DFT results

PET-OMAD-S (machine-learned potential) gives RuPd3 (Pm-3m) a shear modulus (Hill average) of 99.26 GPa, a Young's modulus (Hill average) of 259.4 GPa, a highest zone-centre vibration of the computed cell of 225.4 cm⁻¹, an energy of mixing from Pd and Ru in the Fm-3m structure of 191.8 meV/atom, a Poisson's ratio (Hill average) of 0.307 and a longitudinal speed of sound in a polycrystal of 5.379 km/s.
PET-OMAD-S (machine-learned potential) gives TiPdGe (#216) a shear modulus (Hill average) of 49.18 GPa, a Young's modulus (Hill average) of 131.9 GPa, an elastic constant C11 of 178.4 GPa, an elastic constant C12 of 118.4 GPa, an elastic constant C44 of 68.48 GPa and a Poisson's ratio (Hill average) of 0.341.
DFT (PBEsol) gives HgH2 (P42/mnm) a shear modulus (Hill average) of 6.38 GPa, a Young's modulus (Hill average) of 16.56 GPa, an elastic constant C11 of 17.05 GPa, an elastic constant C12 of 13.47 GPa and an elastic constant C13 of 9.86 GPa.
PET-OMat-S (machine-learned potential) gives W5Ti3 (R32) a shear modulus (Hill average) of 64.66 GPa, a Young's modulus (Hill average) of 176.3 GPa, an elastic constant C11 of 296.5 GPa, an elastic constant C12 of 166.4 GPa, an elastic constant C13 of 179.4 GPa and an elastic constant C33 of 288.2 GPa.
PET-OMAD-S (machine-learned potential) predicts that K₄H₃Cl (#221) has a shear modulus (Hill average) of 10.41 GPa, a Young's modulus (Hill average) of 26.36 GPa, a highest zone-centre vibration of the computed cell of 571.7 cm⁻¹, an energy of mixing from KCl and KH in the Fm-3m structure of 27.38 meV/atom, a Poisson's ratio (Hill average) of 0.265 and a longitudinal speed of sound in a polycrystal of 4.566 km/s.
PET-OMAD-S (machine-learned potential) predicts that La₄P₃Se (#221) has a shear modulus (Hill average) of 21.10 GPa, a Young's modulus (Hill average) of 57.00 GPa, a highest zone-centre vibration of the computed cell of 175.2 cm⁻¹, an energy of mixing from LaSe and LaP in the Fm-3m structure of -52.14 meV/atom, a Poisson's ratio (Hill average) of 0.350 and a longitudinal speed of sound in a polycrystal of 4.052 km/s.
DFT (PBEsol) predicts that ordered Ge₀.₂₅Si₀.₇₅ (#42) (+1% uniaxial strain parallel to [100]) has a shear modulus (Hill average) of 41.11 GPa, a Young's modulus (Hill average) of 104.8 GPa, an energy relative to the unstrained cell of 1.040 meV/atom, a uniaxial stress, positive in tension of 1.479 GPa, a Poisson's ratio (Hill average) of 0.274 and a longitudinal speed of sound in a polycrystal of 6.666 km/s.
SevenNet-0 (machine-learned potential) gives FeIn₂O₄ (#227) a shear modulus (Hill average) of 39.97 GPa, a Young's modulus (Hill average) of 108.5 GPa, an elastic constant C11 of 162.7 GPa, an elastic constant C12 of 108.7 GPa, an elastic constant C44 of 51.95 GPa and a Poisson's ratio (Hill average) of 0.357.
PBE+rVV10L predicts that AlBNAs (#160) has a shear modulus (Hill average) of 102.4 GPa, a Young's modulus (Hill average) of 249.5 GPa, an elastic constant C11 of 329.4 GPa, an elastic constant C12 of 67.99 GPa and an elastic constant C13 of 47.76 GPa.
DFT (PBEsol) predicts that ordered PbSe₀.₂₅S₀.₇₅ (#221) has a shear modulus (Hill average) of 31.38 GPa, a Young's modulus (Hill average) of 79.75 GPa, a highest zone-centre vibration of the computed cell of 112.0 cm⁻¹, an energy of mixing from PbSe and PbS in the Fm-3m structure of 10.27 meV/atom, a Poisson's ratio (Hill average) of 0.271 and a longitudinal speed of sound in a polycrystal of 3.561 km/s.
DFT (PBEsol) gives wurtzite ZnTe (P63mc) a shear modulus (Hill average) of 23.71 GPa, a Young's modulus (Hill average) of 61.49 GPa, an elastic constant C11 of 84.51 GPa, an elastic constant C12 of 37.61 GPa, an elastic constant C13 of 27.29 GPa and an elastic constant C33 of 99.83 GPa. In the lab, ZnTe (F-43m) shows a shear modulus of 23.4 GPa and a Young's modulus of 61.1 GPa.
DFT (PBEsol) predicts that MgZnSSe (#156) (biaxially strained by -1.5% in the (0001) plane) has a shear modulus (Hill average) of 21.08 GPa, a Young's modulus (Hill average) of 57.05 GPa, an elastic constant C11 of 94.62 GPa, an elastic constant C12 of 50.96 GPa and an elastic constant C13 of 43.04 GPa.
DFT (PBEsol) gives ZnCSe₃ (#167) a shear modulus (Hill average) of 18.87 GPa, a Young's modulus (Hill average) of 50.72 GPa, an elastic constant C11 of 103.6 GPa, an elastic constant C12 of 48.99 GPa, an elastic constant C13 of 35.18 GPa and an elastic constant C33 of 62.64 GPa.
PET-OMAD-S (machine-learned potential) gives CoCu2Al (P4/mmm) a shear modulus (Hill average) of 78.73 GPa, a Young's modulus (Hill average) of 204.0 GPa and a Poisson's ratio (Hill average) of 0.296.
DFT (PBEsol) gives cubic boron arsenide (#216) a shear modulus (Hill average) of 128.0 GPa, a Young's modulus (Hill average) of 294.7 GPa, an elastic constant C11 of 277.0 GPa, an elastic constant C12 of 72.86 GPa, an elastic constant C44 of 148.8 GPa and a highest zone-centre vibration of the computed cell of 729.5 cm⁻¹. Experimentally, BAs (F-43m) has a shear modulus of 128 GPa (cubic), a Young's modulus of 388 GPa (cubic, single crystal), a C11 of 291 GPa (single crystal, 295 K, picosecond interferometry), a C12 of 79.5 GPa (zinc blende, single crystal, from C11 and literature bulk modulus) and a C44 of 173 GPa (single crystal, 295 K, picosecond interferometry).
PET-MAD-S 1.6 (machine-learned potential) gives B2 RuGa a shear modulus (Hill average) of 76.90 GPa, a Young's modulus (Hill average) of 202.9 GPa, an elastic constant C11 of 278.1 GPa, an elastic constant C12 of 141.3 GPa, an elastic constant C44 of 83.18 GPa and a Poisson's ratio (Hill average) of 0.319.
EAM (force field) gives TiMo₃ (#123) a shear modulus (Hill average) of 103.8 GPa, a Young's modulus (Hill average) of 268.9 GPa, an elastic constant C11 of 360.9 GPa, an elastic constant C12 of 153.6 GPa, an elastic constant C13 of 151.6 GPa and an elastic constant C33 of 332.1 GPa.
DFT (PBEsol) predicts that carbon (#227) has a shear modulus (Hill average) of 529.2 GPa, a Young's modulus (Hill average) of 1140 GPa, an elastic constant C11 of 1070 GPa, an elastic constant C12 of 139.5 GPa and an elastic constant C44 of 576.7 GPa. As measured, it has a shear modulus of 530 GPa (diamond), a Young's modulus of 1100 GPa (diamond, approximate value), a C11 of 1076 GPa (diamond, single crystal, 293 K, ultrasonic), a C12 of 125 GPa (diamond, single crystal, 298 K, adiabatic) and a C44 of 577.4 GPa (cubic, 298 K).
PET-OMAD-S (machine-learned potential) gives scheelite-type NaO₄I a shear modulus (Hill average) of 11.83 GPa, a Young's modulus (Hill average) of 31.11 GPa, an elastic constant C11 of 48.31 GPa, an elastic constant C12 of 22.22 GPa, an elastic constant C13 of 18.24 GPa and an elastic constant C33 of 39.69 GPa.
PET-OMAD-S (machine-learned potential) predicts that MgZn2SSe2 (I-4m2) has a shear modulus (Hill average) of 22.38 GPa, a Young's modulus (Hill average) of 59.69 GPa, an elastic constant C11 of 99.50 GPa, an elastic constant C12 of 28.82 GPa, an elastic constant C13 of 49.85 GPa and an elastic constant C33 of 82.37 GPa.
PET-OMAD-S (machine-learned potential) predicts that WNbAlN3 (P-62c) has a shear modulus (Hill average) of 77.57 GPa, a Young's modulus (Hill average) of 213.5 GPa, a highest zone-centre vibration of the computed cell of 794.1 cm⁻¹ and an energy relative to the P-6 order of 10.26 meV/atom.
PET-OMAD-S (machine-learned potential) gives InGaAlAs₃ (#44) a shear modulus (Hill average) of 30.32 GPa, a Young's modulus (Hill average) of 78.05 GPa, a Poisson's ratio (Hill average) of 0.287, a Vickers hardness (empirical estimate) of 4.578 GPa, a longitudinal speed of sound in a polycrystal of 4.543 km/s and a transverse speed of sound in a polycrystal of 2.482 km/s.
DFT (PBEsol) predicts that SrAs (P-62m) has a shear modulus (Hill average) of 25.49 GPa, a Young's modulus (Hill average) of 64.01 GPa, an elastic constant C11 of 77.09 GPa, an elastic constant C12 of 32.64 GPa, an elastic constant C13 of 26.02 GPa and an elastic constant C33 of 70.49 GPa.
WC predicts that zinc-blende magnesia has a shear modulus (Hill average) of 41.22 GPa, a Young's modulus (Hill average) of 110.2 GPa, an elastic constant C11 of 133.7 GPa, an elastic constant C12 of 101.6 GPa and an elastic constant C44 of 76.00 GPa. In experiments on MgO (cubic, Fm-3m), the Young's modulus is 320 GPa. In experiments on MgO (periclase, Fm-3m), the shear modulus is 130.3 GPa (298 K, isotropic average).